Calculated properties

## TiV2H (space group P4/nmm), double counting: fixed, kelvin: 600
PBEsol+DMFT at 600 K with a fixed double counting, paramagnetic results
paramagnetic DMFT band gap: 0.0 eV
m*/m_band (DMFT): 1.3
coefficient of the T-linear electronic heat capacity per formula unit in DMFT: 15.0 mJ/(mol K²)
max. long-lived local moment mz (DMFT, PM phase): 0.4 μB
largest single-axis instantaneous local moment from dynamical mean-field theory: 1.96 μB

## Sr2CoRuO6 (space group Cmc21), double counting: fixed, kelvin: 600
PBEsol+DMFT at 600 K with a fixed double counting, paramagnetic results
paramagnetic DMFT band gap: 0.0 eV
max. long-lived local moment mz (DMFT, PM phase): 2.0 μB
largest single-axis instantaneous local moment from dynamical mean-field theory: 2.36 μB

## ZrFe6Ga6 (space group Immm)
PBEsol+DMFT at 600 K with a fixed double counting, paramagnetic results
paramagnetic DMFT band gap: 0.0 eV
m*/m_band (DMFT): 3.9
coefficient of the T-linear electronic heat capacity per formula unit in DMFT: 260.3 mJ/(mol K²)
largest single-axis instantaneous local moment from dynamical mean-field theory: 2.20 μB
max. long-lived local moment mz (DMFT, PM phase): 1.5 μB

## L21 Co2NbGa, double counting: fixed, kelvin: 600
PBEsol+DMFT at 600 K with a fixed double counting, paramagnetic results
paramagnetic DMFT band gap: 0.0 eV
m*/m_band (DMFT): 2.1
coefficient of the T-linear electronic heat capacity per formula unit in DMFT: 28.8 mJ/(mol K²)
max. long-lived local moment mz (DMFT, PM phase): 0.6 μB
largest single-axis instantaneous local moment from dynamical mean-field theory: 1.69 μB

## vanadium(IV) telluride (VTe2) (space group R3m), double counting: fixed, kelvin: 600
PBEsol+DMFT at 600 K with a fixed double counting, paramagnetic results
paramagnetic DMFT band gap: 0.0 eV
m*/m_band (DMFT): 1.9
coefficient of the T-linear electronic heat capacity per formula unit in DMFT: 21.2 mJ/(mol K²)
max. long-lived local moment mz (DMFT, PM phase): 0.8 μB
largest single-axis instantaneous local moment from dynamical mean-field theory: 2.02 μB

## Na2MnP (space group P4/nmm), double counting: fixed, kelvin: 600
PBEsol+DMFT at 600 K with a fixed double counting, paramagnetic results
paramagnetic DMFT band gap: 0.0 eV
max. long-lived local moment mz (DMFT, PM phase): 3.4 μB
largest single-axis instantaneous local moment from dynamical mean-field theory: 3.62 μB

## Ti3O2F5 (space group Immm), u: 5.6, double counting: fixed, kelvin: 600
PBEsol+DMFT at 600 K with U = 5.6 eV and a fixed double counting, paramagnetic results
paramagnetic DMFT band gap: 0.0 eV
m*/m_band (DMFT): 2.2
coefficient of the T-linear electronic heat capacity per formula unit in DMFT: 38.6 mJ/(mol K²)
max. long-lived local moment mz (DMFT, PM phase): 0.5 μB
largest single-axis instantaneous local moment from dynamical mean-field theory: 1.33 μB

## NaMn2AsS (space group P4mm), double counting: following, kelvin: 600
PBEsol+DMFT at 600 K, paramagnetic results
paramagnetic DMFT band gap: 1.4 eV
max. long-lived local moment mz (DMFT, PM phase): 4.6 μB
largest single-axis instantaneous local moment from dynamical mean-field theory: 4.65 μB

## α-chromic oxide, j: 1.0, double counting: following, kelvin: 600
PBEsol+DMFT at 600 K with J = 1 eV, paramagnetic results
paramagnetic DMFT band gap: 2.5 eV
max. long-lived local moment mz (DMFT, PM phase): 3.0 μB
largest single-axis instantaneous local moment from dynamical mean-field theory: 3.13 μB
expt.: Cr2O3 (eskolaite, R-3c): band gap 3.5 eV

## Fe6AuGa (space group R-3m), double counting: fixed, kelvin: 600
PBEsol+DMFT at 600 K with a fixed double counting, paramagnetic results
paramagnetic DMFT band gap: 0.0 eV
max. long-lived local moment mz (DMFT, PM phase): 2.4 μB
largest single-axis instantaneous local moment from dynamical mean-field theory: 2.64 μB

## Zr2Fe3Si (space group R-3m), double counting: fixed, kelvin: 600
PBEsol+DMFT at 600 K with a fixed double counting, paramagnetic results
paramagnetic DMFT band gap: 0.0 eV
m*/m_band (DMFT): 2.5
coefficient of the T-linear electronic heat capacity per formula unit in DMFT: 98.9 mJ/(mol K²)
max. long-lived local moment mz (DMFT, PM phase): 1.1 μB
largest single-axis instantaneous local moment from dynamical mean-field theory: 2.03 μB

## Li2AgF6 (space group P42/mnm), double counting: following, kelvin: 600
PBEsol+DMFT at 600 K, paramagnetic results
paramagnetic DMFT band gap: 0.0 eV
m*/m_band (DMFT): 3.2
coefficient of the T-linear electronic heat capacity per formula unit in DMFT: 19.5 mJ/(mol K²)
max. long-lived local moment mz (DMFT, PM phase): 0.7 μB
largest single-axis instantaneous local moment from dynamical mean-field theory: 1.16 μB

## rutile cobalt difluoride, double counting: following, kelvin: 1200
PBEsol+DMFT at 1200 K, paramagnetic results
paramagnetic DMFT band gap: 5.5 eV
max. long-lived local moment mz (DMFT, PM phase): 2.9 μB
largest single-axis instantaneous local moment from dynamical mean-field theory: 2.95 μB

## cubic strontium manganese trioxide, double counting: following, kelvin: 600
PBEsol+DMFT at 600 K with no U on the anions, paramagnetic results
paramagnetic DMFT band gap: 0.6 eV
max. long-lived local moment mz (DMFT, PM phase): 2.7 μB
largest single-axis instantaneous local moment from dynamical mean-field theory: 2.95 μB
expt.: SrMnO3 (4H hexagonal perovskite, P63/mmc): band gap 2.5 eV (film, UV-Vis transmission)

## ThCo2Si2 (space group I4/mmm), double counting: fixed, kelvin: 600
PBEsol+DMFT at 600 K with a fixed double counting, paramagnetic results
paramagnetic DMFT band gap: 0.0 eV
m*/m_band (DMFT): 1.7
coefficient of the T-linear electronic heat capacity per formula unit in DMFT: 31.8 mJ/(mol K²)
max. long-lived local moment mz (DMFT, PM phase): 0.39 μB
largest single-axis instantaneous local moment from dynamical mean-field theory: 1.42 μB

## ScMnCo2 (space group Fm-3m), double counting: fixed, kelvin: 600
PBEsol+DMFT at 600 K with a fixed double counting, paramagnetic results
paramagnetic DMFT band gap: 0.0 eV
max. long-lived local moment mz (DMFT, PM phase): 3.5 μB
largest single-axis instantaneous local moment from dynamical mean-field theory: 3.64 μB